Simulation summary

With DFT-PBEsol, we obtain for rhombohedral Cd1 Hg4 Mg2 S7 (R3m) ((0001)-plane biaxial strain: +1%) an energy relative to the unstrained cell of 1.500 meV/atom and a mean in-plane stress, positive in tension of 0.983 GPa.
With DFT-r2SCAN, we obtain for tetragonal Co1 Mn3 (P4/mmm) a resistivity times mean free path along worst axis of 16.4 ×10⁻¹⁶ Ω m² and a spin polarisation of current of 24 %.
With r²SCAN+U+rVV10, we obtain for trigonal Ca1 Cl6 K1 Mo1 (P-31c) an energy above hull of 14 meV/atom and a density of 2.48 g/cm³.
With DFT-HSE06, we obtain for tetragonal Al1 Bi1 Cl4 Te1 (I-4) a calculated band gap of 2.83 eV.
With r²SCAN+rVV10, we obtain for Sc11Te16 (P2/m) a bulk modulus of 45 GPa.
Calculations on huntite-type neodymium aluminum borate with DFT-r2SCAN yield a mean phonon frequency (Nd) of 139 cm-1, a mean phonon frequency (Al) of 412 cm-1, a mean phonon frequency (B) of 914 cm-1 and a mean phonon frequency (O) of 548 cm-1.
With DFT-r2SCAN, we obtain for orthorhombic Co1 Ir2 Nb2 (Cmmm) a volume of 14.8 Å³ per atom.
Calculations on perite PbBiO2Cl with PBE0 yield a calculated band gap of 3.83 eV. In experiments on PbBiO2Cl (Cmcm), the optical gap is 2.45 eV (at an unstated temperature, by diffuse reflectance, on a powder).
Calculations on Ca3Ga2GeSi (Imm2) with DFT-r2SCAN yield a unscreened plasma energy of free electrons of 2.73 eV, a least unscreened plasma energy over polarisations of 1.26 eV, a lowest plasmon of 0.75 eV, an interband onset of 0.68 eV, a width of clear window above plasmon of 0.00 eV and a sunlight absorbed by an opaque piece of 58 %.
With MS1, we obtain for the tetragonal Cr1 Pd4 (001) surface (I4/m) (slab thickness = 5.8 Å) (remark: not the ground state; doubtful: it includes the strain energy of another functional's geometry) a surface energy of 1.74 J/m².
Calculations on Cu vacancy in Cu6TaNbSe8 (F-43m) (in the growth that favours it most) with r²SCAN with HSE06 band edges yield a formation energy with Fermi level at valence band top (charge -1) of 1.26 eV.
Calculations on orthorhombic Y7 Zn3 (Amm2) with DFT-r2SCAN yield a log moment slope with log volume of 1.49 and a hydrostatic bulk modulus of 47.4 GPa.